Simulation summary

* In2Se2S (space group C2/m), electron carriers: HSE06 + spin-orbit coupling thermoelectric power (TEP) at 300 K with doping of 1e+18 per cubic centimetre -265 uV/K, thermoelectric power (TEP) at 300 K with doping of 1e+19 per cubic centimetre -102 uV/K, thermoelectric power (TEP) at 300 K with doping of 1e+20 per cubic centimetre -59 uV/K
* alpha-Al2O3 (space group R-3c), point defect Y_Al: DFT (r2SCAN) (remark: at or just beyond a band edge in HSE06) acceptor level (0/-1) above Ev 7.53 eV
* LuSc2Ga2N5 (space group R-3m): DFT (PBEsol) (remark: without LO-TO splitting) highest phonon wavenumber at q = 0 (without LO–TO splitting) 642 cm-1
* AgBGeO4 (space group I-4): hybrid DFT (HSE06) V/N 12 Å³/atom
* Ca2CdAs2 (space group Cmc2_1), T = 300 K: r2SCAN+rVV10 phonon frequency at 50% of cumulative κ_lat (grain size 100 nm) 46 cm-1, phonon frequency at 90% of cumulative κ_lat (grain size 100 nm) 142 cm-1
* cubic BaZrO3: G0W0 with spin-orbit coupling calculated electronic band gap 5.1 eV [measured: band gap 5.0 eV (perovskite, powder, optical spectroscopy)]
* NaBiMoReO8 (space group I-4): r2SCAN+U shifted to the HSE06 gap RI at 589 nm (polarization ⊥ c) 1.78, n (E ∥ c, λ = 589 nm) 2.36
* BaRhZn2Ge (space group P4/mmm): DFT (r2SCAN) ħω_p (intraband, unscreened) 3.34 eV, smallest principal value of unscreened ħω_p 3.02 eV, energy of the lowest plasmon mode 12.19 eV, solar-weighted absorptance of an optically thick sample 56 %, fraction of daylight transmitted by a 10-nm-thick film 29 %, width of the hyperbolic region 0.00 eV